Simulation summary

* Rb16K7PbRh8Cl48 (space group Cm): r²SCAN (remark: the magnetic order is undecided) maximum on-site magnetic moment 0.69 Bohr magnetons, saturation magnetisation μ_0M_s 0.00 T, energy by which FM order is favored over the best competing order 0.0 meV per magnetic atom
* Ca3Ga4O9 (space group Cmm2): r²SCAN calculated nonpolar reference bandgap 2.77 eV
* CuSn2SeS3 (space group R-3m): r²SCAN calculated fundamental gap including spin–orbit effects 0.00 eV
* magnesium telluride (space group R-3m), +2% uniaxial strain along [11-20]: HSE06+D3 volume per atom 33 A^3/atom; vs experiment: unstrained MgTe (P63mc): volume 32.42 Å³/atom (diffraction)
* Sr2CuF6 (space group I4/mmm): r²SCAN energy above hull (E_hull) 79 meV/atom, cohesive energy (E_coh) 4.79 eV/atom, density ρ 4.86 g/cm^3; vs experiment: Sr2CuF6 (P-4b2): density 4.29 g/cm³ (powder, direct density measurement)
* HfTi2Ni4Sb4 (space group I-42m), at 300 K: r²SCAN κ_lat (a axis) 8.9 W/m-K, lattice thermal conductivity along the b axis 8.9 W/m-K, phonon thermal conductivity parallel to c 9.0 W/m-K
* C12H28Cl2CuN4O10 (space group P-1): r²SCAN+rVV10 enthalpy of formation -0.3 eV/atom
* KTl (space group P63/mmc), p-type transport: r²SCAN + SOC (remark: The undoped crystal's own electrons and holes change the coefficient by 10 μV/K or more up to 10²⁰ per cm³ at 300 K, up to 10²⁰ at 600 K and up to 10²⁰ at 900 K, and the second set's often at heavier doping and lower temperature too. Those values, of which some even have their sign reversed, hang on the overlap, and on giving electrons and holes the same relaxation time. r2SCAN can close a real gap) thermopower at 300 K for a doping level of 1e+18 cm⁻³ 29 uV/K, thermopower at 300 K for a doping level of 1e+19 cm⁻³ 66 uV/K, thermopower at 300 K for a doping level of 1e+20 cm⁻³ 124 uV/K, thermopower at 300 K for a doping level of 1e+21 cm⁻³ 40 uV/K
* Ti4VFe5 (space group P4/mmm): r²SCAN enthalpy of formation -0.2 eV/atom
* Ga3TeSe2 (space group Cm), +1% biaxial strain in the (001) plane: r²SCAN+D3(BJ) (remark: without LO-TO splitting) maximum zone-center phonon frequency (no LO-TO splitting) 300 cm⁻¹
* hafnium disulfide (space group Fd-3m), Cl_S, in the growth that favours it most: r²SCAN with HSE06 band edges (remark: Its formation energy is below zero at every Fermi level, so either the crystal takes up this defect in bulk, or a competing phase that would limit it isn't listed) formation energy at the VBM for charge state +1 -1.59 eV, formation energy at the VBM for charge state 0 -0.16 eV
* Cu2ZnSi0.125Ge0.875S4 (space group Pmn21), configurationally random alloy: HSE calculated VBM–CBM gap 1.9 eV